{"formula": "(Gd0.375La0.625)2Sn2O7", "sg": "Fd-3m, no. 227", "case": "random solid solution", "xc": "r2SCAN", "average magnitude of the local Gd spin moment (atomic spheres) [Bohr magnetons]": 6.84}
{"formula": "Y4RuIr3", "sg": "I4/mmm, no. 139", "xc": "r2SCAN", "4d orbital population per Y atom (occupied states)": 2.1, "Y 4d-band center vs. E_F (occupied states) [eV]": -2.48, "4d orbital population per Ru atom (occupied states)": 7.5, "Ru 4d-band center vs. E_F (occupied states) [eV]": -1.55, "5d orbital population per Ir atom (occupied states)": 8.1, "Ir 5d-band center vs. E_F (occupied states) [eV]": -2.42}
{"formula": "L21 TmPd2Sn", "xc": "r2SCAN", "volume-normalised absorption cross-section of a small spherical particle in water over 400–700 nm [μm²/μm³]": 25, "volume-normalised absorption cross-section of a small spherical particle in water over 700–1350 nm [μm²/μm³]": 5.9}
{"formula": "C38-type manganese aluminum germanide", "xc": "r2SCAN", "volume per atom [Å³ per atom]": 15, "expt.": "volume 15.15 Å³/atom (diffraction)"}
{"formula": "film of LaGa2 on InGaAs2(110)", "xc": "r2SCAN", "interfacial energy [J/m2]": 0.13}
{"formula": "AgZn2AlSe4", "sg": "I-42m, no. 121", "xc": "r2SCAN", "formation energy per atom [eV atom⁻¹]": -0.8}
{"formula": "Hf4C3", "sg": "R-3m, no. 166", "xc": "r2SCAN", "mean phonon frequency ⟨ω⟩ for Hf atoms [cm⁻¹]": 149, "mean phonon frequency ⟨ω⟩ for C atoms [cm⁻¹]": 565}
{"formula": "BaCoAl4", "sg": "Pmma", "xc": "r2SCAN", "modulus of rigidity [GPa]": 42.8, "modulus of elasticity [GPa]": 103, "ν": 0.20, "crystallographic density D_x [g/cm3]": 4.10, "inverse volume compressibility [GPa]": 55.9, "universal anisotropy factor A_U": 0.63}
{"formula": "C(0001) [P6_3/mmc]/LaVO4(011) [P2_1/c] interface", "xc": "r2SCAN+rVV10", "shortest nearest-neighbour distance across the interface [Å]": 2.82, "dipole-induced potential shift at the interface [eV]": -0.265}
{"formula": "Li3AlF6", "sg": "Pna21", "xc": "HSE06", "computed minimum direct energy gap [eV]": 10.70, "bandgap calculated with spin–orbit coupling (SOC) [eV]": 10.70}
{"formula": "SrMn3Br8", "sg": "R-3m", "xc": "HSE06", "computed energy gap [eV]": 4.5}
{"formula": "CaNi3Al2", "sg": "P6/mmm, no. 191", "xc": "r2SCAN", "bulk modulus [GPa]": 116}